Q: What does HSE06 give for Ba2Fe2O5 [Ama2]?
A: The maximum magnetic moment on an individual atom is 3.76 μ_B, the magnetisation μ<sub>0M</sub> is 0.00 T and the energy by which FM order is favored over the best competing order is -185 meV per magnetic atom.
In experiments on BaFeO2.5 (monoclinic vacancy-ordered perovskite, P21/c), the ordered moment is 3.8 μB (for Fe, 300 K, neutron powder diffraction).

Task: estimate the HSE06 result for orthorhombic Cs<sub>3</sub>ZrTeI<sub>5</sub> [Cmmm].
Answer: calculated band-gap energy 1.79 eV

Q: What does r²SCAN give for BaGdF5 [C2/c] (at 300 K)?
A: The frequency ω at which the normalized cumulative κ<sub>L</sub> of 100 nm grains reaches 50% is 58 1/cm and the frequency ω at which the normalized cumulative κ<sub>L</sub> of 100 nm grains reaches 90% is 206 1/cm.

Task: estimate the r2SCAN+U result for trigonal CeNiPuO<sub>6</sub> [P-31c].
Answer: hull distance 100 meV/atom and ρ<sub>calc</sub> 7.46 g/cc

Q: What does SevenNet-l3i5 (machine-learned potential) give for tetragonal Sr<sub>2</sub>Zn [I4/mmm]?
A: The E<sub>form</sub> is -0.15 eV/atom.

Task: estimate the r²SCAN result for tetragonal V<sub>5</sub>Mo<sub>4</sub>Fe [P4/mmm].
Answer: shear modulus of elasticity 76.3 GPa, modulus of elasticity 204 GPa, Poisson ratio 0.34, ρ<sub>calc</sub> 8.23 g/cc, bulk modulus 212 GPa and universal anisotropic index 0.88

Task: estimate the r2SCAN+rVV10 result for orthorhombic C<sub>12</sub>H<sub>8</sub>CdN<sub>10</sub>S<sub>2</sub> [Aea2].
Answer: in-plane electron effective mass 1.8 m₀, electron effective mass m<sub>n</sub>* (density of states) 3.3 m₀, 300 K effective density of conduction-band states N<sub>C</sub> 1.5e+20 cm⁻³, energy difference between the first and second conduction bands 0.15 eV, hole mass 13 m₀ and intralayer hole effective mass 8.9 m₀

Q: What does r²SCAN give for Y3RhIr2ZnSn2 [Amm2]?
A: The ħω_p (intraband, unscreened) is 3.11 eV, the lowest bare plasma energy over all polarisations is 1.84 eV, the lowest plasmon excitation energy is 14.83 eV, the solar absorptivity of the opaque material is 44 %, the visible transmittance T<sub>vis</sub> at a film thickness of 10 nm is 29 % and the width of the energy range where the principal components of Re ε differ in sign is 0.00 eV.

Q: What does a fit to the RPA's screening (on r2SCAN's bands) give for Ag2SnCl6 [R-3]?
A: The inverse screening radius is 1.31 Å⁻¹.

Q: What does r²SCAN give for tetragonal Zr<sub>2</sub>Ni<sub>9</sub>In [P4/mmm]?
A: The D(E<sub>F</sub>) is 0.47 per eV per atom.

Q: What does r2SCAN+rVV10 give for orthorhombic CsCuUTe<sub>3</sub> [Cmcm]?
A: The C44 is 10.0 GPa, the C55 is 15.7 GPa and the C66 is 17.1 GPa.

Task: estimate the r²SCAN result for monoclinic MnPuO<sub>4</sub>(OH)<sub>2</sub> [Cm].
Answer: site-projected magnetic moment of Mn 2.43 μ_B and site-projected magnetic moment of Pu 2.04 μ_B